First-principles data

Crystal	Symmetry	Case	Functional	Remark	Result	experimental value
Ni₅Ag	P4/mmm, tetragonal	-	DFT-PBEsol	-	net spin moment 0.5 μ_B/atom	-
Ba2Ag5Al5	Pmmm	-	DFT-r2SCAN	-	barium 5d density of states at the Fermi energy per eV per barium atom 0.64; silver 4d density of states at the Fermi energy per eV per silver atom 0.054; aluminum 3p density of states at the Fermi energy per eV per aluminum atom 0.48	-
CaMgPt₂Al	I4̄m2, tetragonal	-	DFT-HSE06	doubtful: it includes the strain energy of another functional's geometry	ΔHf -1.0 eV per atom	-
zirconium fluoride (ZrF₄)	P2₁/c, monoclinic	-	DFT-r2SCAN	-	hole effective mass mh* at 8° from the (001) normal 6.8 mₑ; b-axis hole mass mh,b 20 mₑ; hole effective mass mh* at 8° from [100] 21 mₑ	-
LaY₂RhAl₃Si₂	Amm2, orthorhombic	-	DFT-r2SCAN	-	C44 44.1 GPa; C55 92.4 GPa; C66 94.1 GPa	-
HfTiNb4O8N4	P21	-	DFT-HSE06	-	theoretical minimum direct band gap 3.05 eV; theoretical Eg^SOC 3.00 eV; mass density 6.83 g/cc; signed distance to the hull of all other phases (positive above) 23 meV/atom	-
calcium thiocyanate (Ca(SCN)₂)	C2/c, monoclinic	-	a hybrid's calculation of manganese's light (HSE06 ΔSCF on r2SCAN+U's structure, scaled to measurement)	-	emission energy Eem of Mn²⁺ 1.73 eV	-
AgBS₂	C2/m, monoclinic	-	PET-MAD-S 1.6 (machine-learned potential)	-	lowest zone-centre optic mode frequency (negative when imaginary) 67.22 1/cm	-
RhNb₃(PO₄)₆	R3, rhombohedral	hole-type charge carriers	r2SCAN with spin–orbit coupling	The undoped crystal's own electrons and holes change the coefficient by 10 μV/K or more up to 10¹⁸ per cm³ at 900 K, and the second set's often at heavier doping and lower temperature too. Those values hang on the gap, and on giving electrons and holes the same relaxation time. r2SCAN usually makes a gap too narrow. HSE06 gives these bands a gap of 3.23 eV; The holes are so heavy that they may hop rather than move in bands, which the calculation assumes	S (300 K, doping 1e+18 cm⁻³) 722 μV/K; S (300 K, doping 1e+19 cm⁻³) 524 μV/K; S (300 K, doping 1e+20 cm⁻³) 324 μV/K; S (300 K, doping 1e+21 cm⁻³) 105 μV/K	-
Pt2Si	I4/mmm	-	DFT-r2SCAN	-	a-axis thermal pressure coefficient at 300 K 5.3 MPa/K; compressive thermal stress along b per unit temperature rise in a fixed cell at 300 K 5.3 MPa/K; thermal pressure slope ∂Pth/∂T along c at 300 K 5.5 MPa/K	-
SrH₄P₂O₆	P1̄, triclinic	conduction electrons	r2SCAN with spin–orbit coupling	-	S (300 K, doping 1e+18 cm⁻³) -694 μV/K; S (300 K, doping 1e+19 cm⁻³) -496 μV/K; S (300 K, doping 1e+20 cm⁻³) -300 μV/K; S (300 K, doping 1e+21 cm⁻³) -125 μV/K	-
Sc6Al2BO	Fm-3m	-	DFT-PBEsol	-	ΔHf -1.0 eV per atom	-
SrSi(BO₃)₂	R3̄, rhombohedral	at 300 K	DFT-r2SCAN	-	ω at 50% κph accumulation 82 1/cm; ω at 90% κph accumulation 383 1/cm	-
CsCr₃V₂Se₈	C2/m, monoclinic	-	DFT-r2SCAN	-	me* (DOS) 1.5 mₑ; Nc at 300 K 4.4e+19 per cm³; energy difference from the first conduction band to the next with the same spin 0.04 eV; hole effective mass 0.99 mₑ; m*_DOS,h 1.7 mₑ; effective density of states in the valence band at 300 K 5.4e+19 per cm³	-
ordered Cd₀.₅Zn₀.₅S	P4̄m2, tetragonal	at 600 K	DFT-r2SCAN	-	frequency at which the normalised accumulated lattice thermal conductivity for 100 nm crystallites reaches 50% 53 1/cm; frequency at which the normalised accumulated lattice thermal conductivity for 100 nm crystallites reaches 90% 115 1/cm	-
Cu₂ZnSiTeS₃	Cm, monoclinic	-	Boltzmann equation in r2SCAN	-	ratio of coherence conductivity κc to total lattice thermal conductivity κL at 300 K (BTE with the r2SCAN functional) 1.70 %; κph anisotropy ratio (max/min, 300 K, r2SCAN-BTE) 1.27; lattice thermal conductivity along the least conductive direction at 300 K (BTE, r2SCAN) 5.11 W/m-K; mean relative spectral width of the phonon modes at 300 K from Boltzmann transport theory at the r²SCAN level 2.92 %; Tr(κL)/3 (r2SCAN, T = 300 K) 5.65 W/m-K	-
artroeite (PbAl(OH)₂F₃)	-	-	r2SCAN+rVV10	without LO-TO splitting	ω_max(Γ) 3497 1/cm	-
Sn₂WO₅	P2₁/c, monoclinic	conduction electrons	r2SCAN with spin–orbit coupling	-	peak τ-scaled power factor σS²/τ at 300 K 5.2 ×10¹⁰ W/(m K² s); peak τ-scaled power factor σS²/τ at 600 K 6.5 ×10¹⁰ W/(m K² s); peak τ-scaled power factor σS²/τ at 900 K 6.5 ×10¹⁰ W/(m K² s)	-
cesium yttrium pyrophosphate (CsYP₂O₇)	P2₁/c, monoclinic	-	DFT-r2SCAN	-	clamped-ion dielectric permittivity ε(∞) 2.52; phonon contribution to the static permittivity 4.48; refr. index 1.59; Δn 0.011; reflectivity below the band gap 0.052; electronic polarizability 14.9 Å³ per formula unit	-
PdTe₂ in bilayer form	-	-	r2SCAN+rVV10	this method failed a lab check: work of separation	work of separation 0.571 J m⁻²	-
SiSe2	P21/c	Se vacancy, site 4e at 0.49 0.19 0.73, in the growth that favours it most	r2SCAN+rVV10 with HSE06 band edges	-	defect formation energy at mid-gap 1.28 eV	-
TiV₂C₃	P3̄m1, trigonal	-	DFT-r2SCAN	-	ΔHf -0.7 eV per atom	-
alpha-arsenic	-	-	BEEF-vdW	it relaxed far from the starting structure	isotropic modulus of rigidity 10.3 GPa; isotropic Young's modulus 25.4 GPa; Poisson's ratio (polycrystalline average) 0.234; elastic stiffness constant C11 90.9 GPa; elastic stiffness constant C12 14.5 GPa; elastic stiffness constant C13 3.5 GPa	Young's modulus 39 GPa, C11 123.6 GPa (295 K, quoted from Pace et al.), C12 19.7 GPa (α-As), C13 62.3 GPa (α-As)
C4H14F4N2Si	P21/c	-	r2SCAN+rVV10	-	VB1–VB2 splitting 0.06 eV	-